Ti2MoCo [P4/mmm] / DFT-r2SCAN / volume per atom: 14.4 Å3/atom
Ca3In2O6 [I4/mmm] / DFT (LDA) / volume per atom: 14.0 Å3/atom
RbKAu4As2 [I-4] / r²SCAN+rVV10 / volume per atom: 31.7 Å3/atom
sodium trichlorostannate [Pm] / DFT (LDA) / volume per atom: 30.1 Å3/atom
Pd4S [P-421c], +2% uniaxial strain along [110] / DFT-HSE06 / volume per atom: 14.9 Å3/atom
Ca3MgMo4O16 [C2] / DFT-r2SCAN / volume per atom: 12.3 Å3/atom
aurous iodide [P42/ncm] / vdW-DF2 (remark: it relaxed far from the starting structure) / volume per atom: 40.2 Å3/atom [expt.: volume 32.48 Å³/atom (diffraction)]
Sc6In2O [Fm-3m] / DFT-r2SCAN / volume per atom: 20.1 Å3/atom
Fr2Cu3NiF10 [P-1] / r²SCAN+U / volume per atom: 15.9 Å3/atom
vacancy-ordered double perovskite Rb2RuCl6 / r²SCAN+rVV10 / volume per atom: 26.2 Å3/atom
Au2RuSe3 [Pm] / r²SCAN+rVV10 / volume per atom: 19.8 Å3/atom
Y2MnIr4Ga3 [P-4m2] / DFT-r2SCAN / volume per atom: 17.9 Å3/atom
Rh0.25Fe0.75Ga3 [P42/mnm], random substitutional alloy / DFT-r2SCAN / volume per atom: 16.1 Å3/atom
actinium sesquioxide [Cmcm] / DFT-r2SCAN / volume per atom: 18.4 Å3/atom [expt.: Ac2O3 (P-3m1): volume 18.16 Å³/atom (diffraction)]
SrHoNiH5 [P21/m] / DFT-r2SCAN / volume per atom: 11.0 Å3/atom
Sc3TaCo4 [Pmmm] / DFT-r2SCAN / volume per atom: 15.2 Å3/atom